{"formula": "InHg (R-3m, hexagonal axes, Z = 3, diffraction)", "source": "measured", "volume of the unit cell [Å³]": 145.5}
{"formula": "C12H22CoN4O6 (P-1, 45 atoms per cell, 100 K, diffraction)", "source": "measured", "volume of the unit cell [Å³]": 399.5}
{"formula": "NbGe2 (P6222, Z = 3, X-ray diffraction)", "source": "measured", "volume of the unit cell [Å³]": 144.8}
{"formula": "KHC3S2O4F6 (C2/c, 136 atoms per cell, 294 K, diffraction)", "source": "measured", "volume of the unit cell [Å³]": 1903}
{"formula": "K2MnF6 (trigonal, P-3m1, 9 atoms per cell, X-ray powder diffraction)", "source": "measured", "volume of the unit cell [Å³]": 131.3}
{"formula": "Na2CrO4 (Cmcm, Z = 4, diffraction)", "source": "measured", "volume of the unit cell [Å³]": 392.8}
{"formula": "CuH5C2IN (P6222, 120 atoms per cell, 113 K, diffraction)", "source": "measured", "volume of the unit cell [Å³]": 1967}
{"formula": "K2Zr(BO3)2 (R-3m, hexagonal axes, Z = 3, diffraction structure determination)", "source": "measured", "volume of the unit cell [Å³]": 423.4}
{"formula": "ZrC (face-centred cubic, Fm-3m, 8 atoms per cell)", "source": "measured", "volume of the unit cell [Å³]": 103.7}
{"formula": "U3Ni3Sn4 (bcc U3Ni3Sn4 structure, I-43d, 40 atoms per cell, 300 K, diffraction)", "source": "measured", "volume of the unit cell [Å³]": 818}
{"formula": "La2Co7 (Gd2Co7 type, R-3m, hexagonal axes, Z = 6, powder)", "source": "measured", "volume of the unit cell [Å³]": 826.8}
{"formula": "CuBr (P63mc, 4 atoms per cell, diffraction)", "source": "measured", "volume of the unit cell [Å³]": 95.07}